1. PbMg2GeAs4 in I-4: r²SCAN volume 27 Å³/atom
2. In0.125Ga0.875As0.6875P0.3125/AlAs heterojunction (substrate: GaAs(001)): HSE06 + SOC electron barrier from the first layer into the second 0.0627 eV, hole barrier from the first layer into the second 0.469 eV, computed first layer's gap 1.44 eV, computed second layer's gap 1.97 eV
3. Heusler SnPd2Ho: r²SCAN interband ε2 (0.5 eV) 41, interband ε2 (0.75 eV) 36, interband ε2 (1 eV) 22, interband ε2 (1.25 eV) 25, interband ε2 (1.5 eV) 27, interband ε2 (2 eV) 13
4. 4H-SiC/a-AlPO4 interface: r2SCAN with hybrid band edges (remark: a learned potential made the glass; this method failed a lab check: barrier for electrons) electron barrier 3.425 eV
5. Rb2TeBr2Cl4 in I4/m: r2SCAN+rVV10 shear modulus 6.7 GPa, Young's modulus 17.6 GPa, Poisson ratio 0.32, density 3.58 g/cm³, hydrostatic bulk modulus 16.1 GPa, universal anisotropy index 0.42
6. NaFeAs in P4/nmm: r²SCAN energy above hull 0.0 meV/atom, cohesive energy 3.28 eV/atom, density 4.51 g/cm³
7. AlCaSr2O4F in P4/mbm: PBEsol, at the ground state's structure estimated depth of Ce³⁺'s 5d level below the conduction band 1.18 eV
8. AlGaN2 in P4/mmm, +1% biaxial strain parallel to (100): PET-MAD-S 1.6 (machine-learned potential) energy relative to the unstrained cell 3.369 meV/atom, mean in-plane stress, positive in tension 6.097 GPa
9. Am3LaN4 in Cmmm: r²SCAN field gradient Vzz (La) 4.33 ×10²¹ V/m², field gradient's asymmetry (La) 0.85, quadrupole coupling size (La) 21.6 MHz, highest NQR line (La) 4.26 MHz
10. NaSr3RuO6 in R-3c: r²SCAN bulk modulus 104 GPa
11. α-IrV, -1% [100] uniaxial strain: r²SCAN (remark: without LO-TO splitting) top optical phonon 357 cm-1
12. VK2Br4F2 in I4/mmm: r2SCAN+U+rVV10 largest spin moment within a sphere 0.74 μB
13. Nb2PbO6 in C2/m, -1.5% biaxial strain parallel to (001): GGA-PBEsol computed smallest direct gap 2.785 eV
14. WS2 on BiClTe: r2SCAN+rVV10 binding energy 14.0 meV/Å², spacing 3.60 Å, interface dipole 0.0303 eV
15. Ca8P5Br in I-4: HSE06 computed band gap 2.5 eV
16. WLuBa2O6 in P4/mmm, uniaxial [100] strain of +2%, laterally clamped: GGA-PBEsol density of states within about 0.2 eV of the Fermi level 0.277 states/eV per atom, energy relative to the unstrained cell 4.523 meV/atom, uniaxial stress, positive in tension 5.291 GPa
17. HgS in P63/mmc: vdW-DF-cx volume 21 Å³/atom; vs experimental value: HgS (F-43m): volume = 25.05 Å³/atom (diffraction)
18. NbIr in P4/mmm: PET-OMAD-S (machine-learned potential) lowest optical phonon at the zone centre (negative if imaginary) 148.9 cm⁻¹
19. NaO3 in P21: r²SCAN shortest distance from O to its first shell of neighbours 1.340 Å, longest distance from O to its first shell of neighbours 1.351 Å
20. IrNi4Fe in Cmmm: r²SCAN states at Fermi level with spin-orbit coupling 0.59 per eV per atom, cohesive energy with spin-orbit coupling 4.94 eV/atom
21. TbNdCs2S4 in P-3m1: r2SCAN+rVV10 volume 30 Å³/atom
22. P42/mnm SnO2(100) on P-4m2 Si3Ge(110) [diamond structure (100)]: r2SCAN+rVV10 with HSE06 band edges valence offset (film less substrate) -3.08 eV, conduction offset (film less substrate) -1.05 eV
23. MnK4Br6 in R-3c, for T = 300 K: r2SCAN+U+rVV10 cubic forces at classical thermal displacements percent of harmonic 29, four phonon percent of heat carrying phonons scattering 12, tunnelling percent of conductivity 38
24. Cu5NiPt4 in P4/mmm: LDA net moment 0.0 μB/atom
25. Ge3Se2O4 in P1: r²SCAN (remark: doubtful) hole mass (harmonic mean over directions) 1.839 m_e
26. CrAgO4 in P21/c: r²SCAN mean electron mass 2.10 m_e
27. AuVNb in P-1: r²SCAN states at the Fermi level 0.76 per eV per atom
28. Ni4Ca3Si4 in Immm: r²SCAN resistivity times mean free path along worst axis 36.6 ×10⁻¹⁶ Ω m²
29. PdAg2O2 in C2/m: r²SCAN mean electron mass 0.74 m_e
30. Zn5Ni2Ca in Immm: r²SCAN reflectance (450 nm) 61 %, reflectance (550 nm) 60 %, reflectance (633 nm) 69 %, reflectance (650 nm) 71 %
31. Ta4GeSn3 in P-43m: GGA-PBEsol volume 29 Å³/atom
32. CrSr3O5 in I4/mcm: r2SCAN+U energy above hull 30 meV/atom, density 4.93 g/cm³